{"compound": "BaNi2PtO6", "space_group": "#149", "method": "PBE+U", "V/N [Å3/atom]": 14.9}
{"compound": "RaCa2Bi2", "space_group": "#36", "method": "r2SCAN+rVV10", "V/N [Å3/atom]": 38.5}
{"compound": "ScRh6SiP3", "space_group": "#174", "method": "r²SCAN", "V/N [Å3/atom]": 14.0}
{"compound": "ilmenite magnesium metastannate", "method": "GGA-PBE", "V/N [Å3/atom]": 11.7}
{"compound": "beryllium metaphosphate (BeP2O6)", "space_group": "#88", "method": "r2SCAN+rVV10", "V/N [Å3/atom]": 14.0, "observed": "BeP2O6 (P21/c): volume 11.51 Å³/atom (diffraction)"}
{"compound": "KCaAs", "space_group": "#187", "method": "r²SCAN", "V/N [Å3/atom]": 36.5}
{"compound": "AcSbTe", "space_group": "#129", "method": "rev-vdW-DF2", "V/N [Å3/atom]": 33.6}
{"compound": "LiHgCl3", "space_group": "#119", "method": "r2SCAN+rVV10", "V/N [Å3/atom]": 23.8}
{"compound": "shandite Ni3Sn2S2", "method": "MACE-MPA-0 (machine-learned potential)", "V/N [Å3/atom]": 16.4, "observed": "volume 16.25 Å³/atom (diffraction)"}
{"compound": "Ru3OsSi4", "space_group": "R-3m", "method": "r²SCAN", "V/N [Å3/atom]": 12.4}
{"compound": "NaCa9", "space_group": "#123", "method": "r²SCAN", "V/N [Å3/atom]": 42.6}
{"compound": "w-boron nitride", "system": "at 10 GPa", "method": "GGA-PBEsol", "V/N [Å3/atom]": 5.7, "observed": "BN (F-43m) at ambient pressure: volume 5.91 Å³/atom (diffraction)"}
{"compound": "InGaAsSb", "space_group": "#99", "method": "optB88-vdW", "V/N [Å3/atom]": 27.9}
{"compound": "LiHF2", "space_group": "R-3m", "method": "HSE", "V/N [Å3/atom]": 8.5}
{"compound": "BaAg2SiTe4", "space_group": "#121", "method": "HSEsol", "V/N [Å3/atom]": 31.1}
{"compound": "(C4H4N2)(I2)", "space_group": "#2", "method": "r2SCAN+D4", "V/N [Å3/atom]": 17.0}
{"compound": "RbBiS2", "space_group": "#166", "method": "GGA-PBEsol", "V/N [Å3/atom]": 28.0}
{"compound": "1T-hafnium diselenide", "space_group": "#164", "method": "r2SCAN+rVV10", "V/N [Å3/atom]": 25.2}
{"compound": "Na4GeO4", "space_group": "P-421c", "method": "r²SCAN", "V/N [Å3/atom]": 12.8}
{"compound": "SrLaCdH", "space_group": "P4/nmm", "method": "rev-vdW-DF2", "V/N [Å3/atom]": 27.5}
{"compound": "ScInN2", "space_group": "P-4m2", "method": "DFT-LDA", "V/N [Å3/atom]": 14.5}
{"compound": "bismuth sulfide chloride (BiSCl)", "space_group": "#164", "method": "r2SCAN+rVV10", "V/N [Å3/atom]": 28.0, "observed": "BiSCl (Pnma): volume 25.33 Å³/atom (diffraction)"}
{"compound": "IrSn2", "space_group": "#139", "method": "r²SCAN", "V/N [Å3/atom]": 21.7, "observed": "IrSn2 (Fm-3m): volume 21.22 Å³/atom (diffraction)"}
{"compound": "TaV2B4", "space_group": "#71", "method": "r²SCAN", "V/N [Å3/atom]": 9.1}
{"compound": "cobalt phosphoselenide (CoPSe)", "space_group": "#31", "method": "r2SCAN+rVV10", "V/N [Å3/atom]": 14.7}
{"compound": "Sc4As3P", "space_group": "#221", "method": "DFT-LDA", "V/N [Å3/atom]": 18.8}
{"compound": "SnSiO4", "space_group": "#20", "method": "PET-MAD-S 1.6 (machine-learned potential)", "V/N [Å3/atom]": 16.3}
{"compound": "MgMn5As4", "space_group": "#115", "method": "r²SCAN", "V/N [Å3/atom]": 21.2}
{"compound": "TaNbS", "space_group": "#129", "method": "r2SCAN+rVV10", "V/N [Å3/atom]": 17.0}
{"compound": "white tin (tin)", "method": "PET-OMat-S (machine-learned potential)", "V/N [Å3/atom]": 28.5, "observed": "volume 27.05 Å³/atom (diffraction)"}
{"compound": "LaNi2", "space_group": "#65", "method": "r²SCAN", "V/N [Å3/atom]": 19.1, "observed": "LaNi2 (Fd-3m): volume 15.86 Å³/atom (diffraction)"}
{"compound": "TiNbTa2Si8", "space_group": "C222", "system": "2 + 2 superlattice", "method": "GGA-PBE", "V/N [Å3/atom]": 14.6}